Computed values

Compound & Symmetry & System & Method & Remark & Result & experiment \\
\hline
potassium sodium iridium oxide K2Na2IrO4 & P21/c, #14 & - & r²SCAN & - & formation energy -1.43 eV/atom & - \\
In replacing Al or Ga at the interface of AlAs grown on GaAs(001) & - & 1.56×10¹⁴ per cm² & HSE & - & energy relative to the main interface site (in place of Ga, in the interior of GaAs) 0.05 eV; energy relative to the main interface site (in place of Ga, in the second atomic layer of GaAs) 0.02 eV; energy relative to the main interface site (in place of Al, in the first atomic layer of AlAs) 0.00 eV; energy relative to the main interface site (in place of Al, in the interior of AlAs) -0.02 eV & - \\
intermetallic Sc3Ru4Al & Pmmm, #47 & - & r²SCAN & - & electrons per atom (filled shells, Sc 3d) 1.8; band centre from the Fermi level (filled shells, Sc 3d) -1.93 eV; electrons per atom (filled shells, Ru 4d) 7.6; band centre from the Fermi level (filled shells, Ru 4d) -1.78 eV; electrons per atom (filled shells, Al 3p) 2.1; band centre from the Fermi level (filled shells, Al 3p) -3.02 eV & - \\
CdZn3S3Te & Cm, #8 & +3% uniaxial strain along [100], other dimensions held & HSE & - & lowest optical phonon at the zone centre (negative if imaginary) 40.58 cm⁻¹ & - \\
silver molybdenum oxide Ag2MoO5 & I41/a, #88 & - & r²SCAN+U & - & shear modulus 25 GPa; Young's modulus 67 GPa & - \\
lithium rhodium germanide LiRh2Ge & Fm-3m, #225 & - & r²SCAN & - & elastic constant (C11) 326 GPa; elastic constant (C12) 119 GPa; elastic constant (C44) 99.2 GPa & - \\
Ba2GeSiP4 & P41212, #92 & - & r²SCAN & - & magnetic moment 0.00 μB/atom & - \\
Zn2SiO4-II & - & Al dopant on a Zn site & r²SCAN with HSE06 band edges & - & transition level above valence band (+1/0) 4.67 eV; transition level below conduction band (+1/0) 0.06 eV & - \\
Ti2GeN & P63/mmc, #194 & - & PBEsol+DMFT at 600 K with a fixed double counting, paramagnetic & - & paramagnet's gap by DMFT 0.0 eV; mass enhancement by DMFT 1.17; electronic heat capacity coefficient γ by DMFT, per formula unit 5.8 mJ/(mol K²); largest instantaneous local moment along one axis by DMFT 1.56 μB; paramagnet's largest lasting local moment along one axis by DMFT 0.10 μB & - \\
rubidium silver fluoride RbAgF6 & R-3m, #166 & - & HSE & - & volume 17.2 Å³/atom & - \\
Y4RuCd & F-43m & - & r²SCAN & - & reflectance (450 nm) 59 %; reflectance (550 nm) 58 %; reflectance (633 nm) 51 %; reflectance (650 nm) 50 % & - \\
K2CeBr2Cl4 & C2/m, #12 & - & r²SCAN+rVV10 & - & electron density of states mass 41 m_e; effective density of conduction states at 300 K 6.6e+21 per cm³; distance to the next conduction band 0.17 eV; hole mass 5.5 m_e; hole density of states mass 15 m_e; effective density of valence states at 300 K 1.4e+21 per cm³ & - \\
Co4Ni & I4/m & - & r²SCAN & - & percent change of axes for 1 percent of volume (a) 0.37; percent change of axes for 1 percent of volume (c) 0.27 & - \\
cubic Y2O3 & - & complex formed by an Al dopant on an Y site and a Ca dopant on an Y site & HSE & - & transition level above valence band (0/-1) 1.26 eV; transition level below conduction band (0/-1) 4.40 eV & - \\
glassy SiO2–MgO (66 mol% SiO2, 34 mol% MgO) & - & - & r²SCAN+rVV10 & a learned potential made the glass & electronic dielectric constant 2.39; static dielectric constant 5.97 & - \\
Hf3C2N & Immm, #71 & (001) slab & r²SCAN & - & work function 3.00 eV & - \\
ordered Sr0.5Ca0.5Sn & P4/mmm, #123 & - & r²SCAN & - & unscreened plasma energy of free electrons 5.53 eV; least unscreened plasma energy over polarisations 2.72 eV; lowest plasmon 11.80 eV; plasmonic quality −ε1/ε2 at 633 nm 0.76; sunlight absorbed by an opaque piece 38 % & - \\
intermetallic Ta4VMo & P4/mmm, #123 & (101) slab, 12.1 Å film & mBEEF & - & work function 3.73 eV & - \\
Gd2GeO5 & P21/c, #14 & - & r²SCAN & - & volume 13.7 Å³/atom & - \\
HgIn2TeS3 & P1, #1 & - & r²SCAN+rVV10 & - & electron mass (at 9° from [11−1]) 0.14 m_e; electron mass (at 9° from [1−10]) 0.16 m_e; electron mass (at 8° from [111]) 0.22 m_e & - \\
Ho(0001) grown on CaGe2O5(10-1), lattice match 2 & - & - & r²SCAN+rVV10 & this method failed a lab check: work of separation & work of separation 4.29 J/m² & - \\
intermetallic WFe2Ni9 & P4/mmm, #123 & - & r²SCAN & - & electrons per atom (filled shells, W 5d) 5.1; band centre from the Fermi level (filled shells, W 5d) -4.10 eV; electrons per atom (filled shells, Fe 3d) 6.5; band centre from the Fermi level (filled shells, Fe 3d) -3.95 eV; electrons per atom (filled shells, Ni 3d) 8.8; band centre from the Fermi level (filled shells, Ni 3d) -2.53 eV & - \\
CsCdAsTe3 & Pmn21, #31 & temperature: 300 & Boltzmann equation in PET-MAD, on a structure that the potential relaxed and DFT didn't & - & share of the lattice thermal conductivity that is tunnelling between modes at 300 K by the Boltzmann equation in a learned potential 25.59 %; share of the heat-carrying phonons' scattering that is by four-phonon collisions at 300 K by the Boltzmann equation in a learned potential 11.8 %; free path beyond which half of the heat is carried at 300 K by the Boltzmann equation in a learned potential 23.2 nm; lattice thermal conductivity along a at 300 K by the Boltzmann equation in a learned potential 0.37 W/(m K); lattice thermal conductivity along b at 300 K by the Boltzmann equation in a learned potential 0.35 W/(m K); lattice thermal conductivity along c at 300 K by the Boltzmann equation in a learned potential 0.39 W/(m K) & - \\
cesium molybdenum oxide Cs2Mo2O7 & P-1, #2 & - & r²SCAN & - & density 3.91 g/cm³; energy above competing phases 17 meV/atom; cohesive energy 5.17 eV/atom & - \\
intermetallic CaYGa & Pnma, #62 & - & r²SCAN & - & elastic constant (C44) 29.6 GPa; elastic constant (C55) 34.9 GPa; elastic constant (C66) 42.2 GPa & - \\
FeNi3Pd4 & C2/m & - & r²SCAN & - & magnetisation 0.79 T; spin polarisation at Fermi level -70 % & - \\
LiV6OF23 & Cm, #8 & - & r²SCAN+U+rVV10 & - & magnetic moment 0.00 μB/atom & - \\
kilchoanite (Ca3Si2O7) & - & - & r²SCAN & - & distance to the next valence band 0.00 eV & - \\
hcp Cu & P63/mmc, #194 & +1.5% biaxial strain in the (0001) plane & GFN1-xTB (tight binding) & - & volume 14.2 Å³/atom & unstrained Cu (Fm-3m): volume = 11.81 Å³/atom (diffraction) \\
potassium neptunium tin selenide K2NpSnSe4 & P2/m, #10 & - & r²SCAN+rVV10 & - & electron effective mass 6.60 m_e & - \\
Sr2VO4Cl & Pbcm, #57 & (100) slab, Cl-terminated, with Sr beneath & r²SCAN & - & filled surface states above valence top 0.16 eV; tensile surface stress averaged over directions 0.7 N/m & - \\
intermetallic ScV2Pt9 & P4/mmm, #123 & - & r²SCAN & - & electrons per atom (filled shells, Sc 3d) 1.8; band centre from the Fermi level (filled shells, Sc 3d) -3.32 eV; electrons per atom (filled shells, V 3d) 3.7; band centre from the Fermi level (filled shells, V 3d) -2.20 eV; electrons per atom (filled shells, Pt 5d) 8.9; band centre from the Fermi level (filled shells, Pt 5d) -3.73 eV & - \\